L12 FePt3 in Pm-3m, at 5 GPa by DFT-PBEsol (remark: not the ground state) -> volume per atom 14.1 Å³/atom [experiment: FePt3 (Pm-3m) at ambient pressure: volume 14.42 Å³/atom (diffraction)]